First-principles data

compound  symmetry  case  experiment  theory  result
Na3Li2Mn6P6  Cmm2  -  -  r²SCAN  density ρ 3.16 g/cc; energy relative to competing phases 47 meV per atom; cohesive energy per atom 3.38 eV per atom; Fermi-level density of states 0.26 per eV per atom
TlAlO2 (thallium aluminum oxide)  I-42d  -  TlAlO2 (R-3m): volume 14.90 Å³/atom (diffraction)  r2SCAN+rVV10  mean atomic volume 14.9 Å^3/atom
CaO (calcium oxide)  -  -  bulk modulus 112 GPa (300 K, adiabatic)  LDA  compression modulus 129 GPa
Pb2DyTaO6  Pnma  -  -  r²SCAN  density ρ 9.45 g/cc; energy relative to competing phases 45 meV per atom
NpRhSn intermetallic  P-62m  -  -  PBE  largest site-resolved magnetic moment 3.47 μB; volume magnetization μ_0M 0.00 T; absolute DOS spin polarization at E_F 0.0 %; energy gain of the FM state over the most stable alternative spin configuration -10 meV per magnetic atom
Ga-doped Ge (10^19.9 cm⁻³) grown at 900 °C  -  -  -  HSE with exchange set by host (25% Si, 33% Ge)  log₁₀ of the hole density in cm⁻³ 19.90; acceptor ionization energy E_A 0.00983 eV
Li3H(OH)2  P21/m  -  -  r2SCAN+D4, averaged at 300 K  direction-averaged hole mass 6.91 m_0
ZrBeSi (zirconium beryllium silicide)  P63/mmc  -  -  r²SCAN  logarithmic average phonon frequency ω_log 30.1 meV; λ⟨ω²⟩ (r2SCAN) 169 meV²
anti-CdCl2-type Cs2O  R-3m  at 1.5 GPa  -  PET-OMAD-S (machine-learned potential)  compression modulus 18 GPa
BeCl2  P3121  -  -  PET-OMAD-S (machine-learned potential)  elastic constant C44 18.62 GPa; VRH Poisson's ratio 0.229; longitudinal sound speed in the polycrystalline material 4.349 km s⁻¹; aggregate shear-wave velocity V_S 2.578 km s⁻¹; Θ_D (elastic) 310.4 K
CsFeO2  Fd-3m  -  CsFeO2 (Pbca): ordered moment 3.9 μB (for Fe, neutron powder diffraction)  r2SCAN+U  largest site-resolved magnetic moment 3.64 μB; volume magnetization μ_0M 0.00 T; energy gain of the FM state over the most stable alternative spin configuration -399 meV per magnetic atom
CdThBr6 (cadmium thorium bromide)  P-31c  -  -  r²SCAN  density ρ 4.66 g/cc; energy relative to competing phases 29 meV per atom; cohesive energy per atom 3.49 eV per atom
cubic BaF2  Fm-3m  -  -  MS2  conduction-band effective mass 0.50 m_0
Ni2O5P  I41/amd  -  -  PBE  density ρ 4.47 g/cc; energy relative to competing phases -16 meV per atom; cohesive energy per atom 4.95 eV per atom; Fermi-level density of states 0.12 per eV per atom
LiN3 (lithium nitride)  R-3m  -  -  PBEsol  mean atomic volume 10.9 Å^3/atom
HgSSeZn  P3m1  -  -  Stillinger-Weber (force field)  Voigt–Reuss–Hill shear modulus 25.43 GPa; Young's modulus (Voigt–Reuss–Hill average) 67.87 GPa; elastic constant C11 98.91 GPa; elastic constant C12 52.61 GPa; elastic constant C13 49.22 GPa; elastic constant C33 116.7 GPa
Rb2GeBr4  I4/mmm  -  -  HSE06  calculated smallest direct band-gap energy E_g,dir 1.55 eV
CaHf3S6 (calcium hafnium sulfide)  C2/m  wavelength: 633, thickness: 10  -  PBEsol  633 nm reflectivity contrast between light polarizations 9 points; average C_abs/V of a small sphere in water (λ = 400–700 nm) 10.1 μm² per μm³; average C_abs/V of a small sphere in water (λ = 700–1350 nm) 16.7 μm² per μm³; avg. imaginary dielectric constant from band-to-band transitions (800–2500 nm) 0.1
HfS2Se  Pm  -  -  r2SCAN+rVV10  enthalpy of formation -1.33 eV per atom
Li2MgSnSe4 (lithium magnesium tin selenide)  Pc  -  Li2MgSnSe4 (orthorhombic diamond-like, Pmn21): band gap 2.62 eV (powder, 300 K, UV-vis-NIR diffuse reflectance)  HSE06  calculated bandgap 2.88 eV
Ag  -  -  bulk modulus 101 GPa  r²SCAN  compression modulus 104 GPa
CsLaS2 (cesium lanthanum sulfide)  R-3m  -  a = 4.306, c = 24.08 Å (α-NaFeO2 type, X-ray diffraction)  PBEsol  density ρ 4.425 g/cc; average nearest-neighbor distance ⟨d_NN⟩ 3.041 Å; unit cell dimension a 4.284 Å; lattice parameter c 23.79 Å; Cs-site bond length averaged over the 6 nearest neighbours 3.497 Å
Li4O4Si  Cmcm  -  -  HSE06@PBE  calculated bandgap 7.06 eV
HfTiCN  P4/mmm  -  -  r²SCAN  mean atomic volume 11.0 Å^3/atom